First-principles data

Calculations on sodium copper iron sulfide (NaCuFe₂S₄) in P1̄, #2 with r2SCAN yield a largest atomic moment of 3.37 μB, a magnetisation of 0.00 T and a lead of parallel spins over the best other order of -417 meV per magnetic atom.
With LDA, we obtain for NiAs-type NiS (P = 15 GPa) a volume of 12 Å³ per atom. Measurements on NiS (P63/mmc) at ambient pressure find a volume of 13.71 Å³/atom (300 K, diffraction).
With r2SCAN, we obtain for NaScSnS4 in P4122 a net moment of 0.0 μB per atom.
Calculations on LuTiNbO6 in P1 with HSE06 yield a volume of 12 Å³ per atom.
With optB86b-vdW, we obtain for face-centered cubic Ti (+0.8% (111) biaxial strain) a resistivity times mean free path, ρλ (in the basal plane) of 5.268 10⁻¹⁶ Ω m², a resistivity times mean free path, ρλ (along c) of 5.563 10⁻¹⁶ Ω m², an energy relative to the unstrained cell of 1.062 meV/atom and a mean in-plane stress, positive in tension of 1.555 GPa.
Calculations on the Li-Al compound LiAl₇ in Fm3̄m, #225 with r2SCAN yield a theoretical band gap of 0.0 eV.
Calculations on Mn₄K₂As₃F in I4̄m2, #119 with r2SCAN+rVV10 yield a density of 4.08 g/cm³, an energy above competing phases of 36 meV/atom and a cohesive energy of 3.57 eV/atom.
With EAM (force field), we obtain for the Ta-Mo compound TaMo₃ in Pm3̄m, #221 a lowest optical phonon at the zone centre (negative if imaginary) of 122.7 cm⁻¹.
With HSE06@PBE, we obtain for ZnTe in F-43m (+0.8% biaxial strain in the (001) plane) a theoretical smallest direct gap of 2.150 eV. In experiments on unstrained ZnTe (F-43m), the band gap is 2.26 eV (298 K).
With r2SCAN, of the electrons alone, at long wavelengths, we obtain for antifluorite Mg₂Si a birefringence of 0.000 and a refractive index of 3.570. Experiment gives it a refractive index of 4 (at 550 nm, approximate value).
With r2SCAN, we obtain for barium molybdenum nitride (BaMo₂N₄) in I4̄, #82 a share of sunlight that a flat surface absorbs of 58 %, a transmittance of daylight through a film 200 nm thick of 2 %, a ratio of the second-greatest to the greatest of the three principal plasma energies of 1, a reflectance at 555 nm of 16 %, a plasmonic quality −ε1/ε2 at 555 nm of 0.00 and a contrast of the reflectance between polarisations at 555 nm of 5 points.
With PBE, we obtain for cubic FeBaO₃ in Pm3̄m, #221 a density of 6.50 g/cm³, an energy above competing phases of 113 meV/atom, a cohesive energy of 5.14 eV/atom and a states at Fermi level of 0.23 per eV per atom. Measurements on FeBaO3 (perovskite type) find a density of 6.303 g/cm³ (X-ray cell volume).
With r2SCAN, we obtain for nickel silicide (NiSi) in P6̄2m, #189 (remark: the magnetic order is undecided) a largest atomic moment of 0.07 μB, a magnetisation of 0.06 T, a size of the spin polarisation at Fermi level of 16 % and a lead of parallel spins over the best other order of 2.1 meV per magnetic atom.
With PBEsol, we obtain for TiSiO₄ in I4̄, #82 (lattice fixed to that of GeSiO₄) a mean electron mass of 3.30 electron masses.
With anisotropic Eliashberg theory in PBEsol, we obtain for the Ag-Au compound AgAu₅ in P4/mmm, #123 a superconducting temperature by anisotropic Eliashberg theory of 0.0 K.
Calculations on Ga₂BP₃ in P3m1, #156 with PBE yield a lowest optical phonon at the zone centre (negative if imaginary) of 73.63 cm⁻¹.
With PBE, we obtain for SiC₇ in P4̄3m, #215 (+2% (001) biaxial strain) a static permittivity of 7.
Calculations on BaPO₃ in P321, #150 (window: 120 400) with r2SCAN yield a highest vibration at Γ, without the longitudinal shift of 1113 cm⁻¹.
With an independent-particle absorption spectrum (r2SCAN+rVV10, shifted to G0W0's gap), we obtain for ordered Cs₀.₅K₂Li₀.₅Sb in P6₃/mmc, #194 (gap: G0W0, wavelength: 589, thickness: 50) a theoretical height of the onset of absorption above the band gap of 0.18 eV, a refractive index at 589 nm of 2.83 and a birefringence at 589 nm of 0.237.
With PET-OMAD-S (machine-learned potential), we obtain for TaMoCN in P4/mmm, #123 a volume of 10 Å³ per atom.
With HSE06, we obtain for CsBiF6 in Fm-3m a theoretical least direct gap of 5.80 eV.
With HSE06+D3(BJ), we obtain for alpha-Ga₂O₃ in R3̄c, #167 a theoretical band gap of 4.1 eV. In experiments on it, the band gap is 5.1 eV (α, corundum).
Calculations on Cs2HgSiO4 in I-4 with r2SCAN+rVV10 yield an energy of formation of -2.0 eV per atom.
With HSE06, we obtain for HgCdO2 in C2/m a theoretical least direct gap of 1.99 eV.
Calculations on NiMgGeO₄ in Imma, #74 with r2SCAN+U yield a largest altermagnetic splitting of 0.52 eV, a mean altermagnetic splitting of 0.066 eV and a lead of the best altermagnetic order over the best other of 21.8 meV per magnetic atom.
With PBEsol, we obtain for ordered PtNiSi₁.₅Ge₀.₅ in I4mm, #107 an energy of mixing from PtNiSi2 and PtNiGe2 in the P4mm structure of 7.528 meV/atom.
With PBEsol, we obtain for 10H-ZnS in P6₃mc, #186 (-1.6% (101̄0) biaxial strain) a theoretical smallest direct gap of 2.131 eV. Measurements on unstrained ZnS (sphalerite, F-43m) find a band gap of 3.6 eV (at Γ).
Calculations on the Sc-Ru compound ScRu in Pm3̄m, #221 (lattice fixed to that of TiRu) with PET-MAD-S 1.6 (machine-learned potential) yield a shear modulus (Hill average) of 80.34 GPa, a Young's modulus (Hill average) of 214.6 GPa, an elastic constant C11 of 368.3 GPa, an elastic constant C12 of 141.5 GPa, an elastic constant C44 of 63.60 GPa and a Poisson's ratio (Hill average) of 0.335. When unstrained ScRu (B2, Pm-3m) is measured, the Young's modulus is 155 GPa.
Calculations on B1 MgS (P = 5 GPa) with PBE yield a volume of 17 Å³ per atom. When MgS (Fm-3m) at ambient pressure is measured, the volume is 17.61 Å³/atom (diffraction).
Calculations on 3C-SiC in F4̄3m, #216 (+1% (110) biaxial strain) with SCAN yield a hole mass (harmonic mean over directions) of 0.476 m_e, an energy relative to the unstrained cell of 2.988 meV/atom and a mean in-plane stress, positive in tension of 5.814 GPa. As measured, unstrained SiC (3C, F-43m) has a hole mass of 0.45 m_e.
With PBEsol, we obtain for LaTaO4 in P-4m2 a mean electron mass of 0.81 electron masses.
With PBEsol, we obtain for ZnSiN₂ in P3m1, #156 (P = 3 GPa) a theoretical band gap of 0.8 eV.